DFT results

We ran r2SCAN+rVV10 on U2O3Br4 (space group No. 12) and found that its m*_e (∥ layers) is 6.1 m_0, its density of states effective mass for electrons is 10 m_0, its effective conduction band density of states (300 K) is 8.4e+20 cm⁻³, its energy separation to the next conduction band of the same spin is 0.00 eV, its effective hole mass for density of states calculations is 41 m_0 and its N_v at room temperature is 6.5e+21 cm⁻³. When fergusonite NbLaO4 (-1.6% uniaxial strain along [001]) is calculated with r2SCAN meta-GGA, the a is 7.318 Å, the b-axis lattice constant is 11.57 Å, the unit-cell edge length c is 5.154 Å, the D_calc is 5.900 g/cc, the average distance from each atom to its closest neighbor is 1.973 Å and the d_min(Nb–first shell) is 1.852 Å. Experimentally, NbLaO4 (monoclinic fergusonite, C2/c) has a = 5.558, b = 11.529, c = 5.201 Å (300 K, I2/a setting, powder XRD, on the paper's own axes). Experimentally, unstrained NbLaO4 (monoclinic, C2/c) has a density of 5.906 g/cm³ (powder, X-ray density, XRD unit cell). When melt-quenched amorphous Hf16.67Si16.67O66.67 is calculated with r2SCAN+rVV10 (remark: a learned potential made the glass), the harmonic phonon specific heat at 100 K is 0.151 kJ/(kg K), the harmonic phonon specific heat at 150 K is 0.225 kJ/(kg K), the harmonic phonon specific heat at 200 K is 0.285 kJ/(kg K), the harmonic phonon specific heat at 250 K is 0.334 kJ/(kg K), the harmonic phonon specific heat at room temperature is 0.372 kJ/(kg K) and the harmonic phonon specific heat at 400 K is 0.427 kJ/(kg K). When conduction electrons in KSe3 (space group No. 5) is calculated with r2SCAN + spin-orbit coupling (remark: The undoped crystal's own electrons and holes change the coefficient by 10 μV/K or more up to 10¹⁸ per cm³ at 600 K and up to 10¹⁹ at 900 K, and the second set's often at heavier doping and lower temperature too. Those values hang on the gap, and on giving electrons and holes the same relaxation time. r2SCAN usually makes a gap too narrow. HSE06 gives these bands a gap of 1.12 eV), the maximum PF/τ at room temperature with a Seebeck coefficient of at least 100 μV/K in magnitude is 12 ×10¹⁰ W/(m K² s). We ran r2SCAN+rVV10 on SnN2H6F4 (space group No. 14) and found that its m_e* is 0.57 m_0. When Zn2GeSiSb3P (space group P1) is calculated with r2SCAN meta-GGA, the m_e* is 0.16 m_0. We ran DFT (PBEsol) on Cu2CdGeTe4 (space group I-4) and found that its V/N is 28.2 Å³ per atom. We ran r2SCAN meta-GGA on Ru2FeNb9 (space group No. 12) and found that its density of states N(E) averaged over approximately E_F ± 0.4 eV is 0.642 states/eV per atom, its polycrystalline shear modulus in the Voigt-Reuss-Hill approximation is 80.50 GPa, its E_VRH is 214.0 GPa, its highest phonon frequency at q = 0 for the cell used in the calculation is 265.5 cm-1, its enthalpy of mixing ΔH_mix from the P4/mmm end members Nb3Ru and Nb3Fe is 19.70 meV atom⁻¹ and its polycrystalline Poisson's ratio ν (Hill average) is 0.329.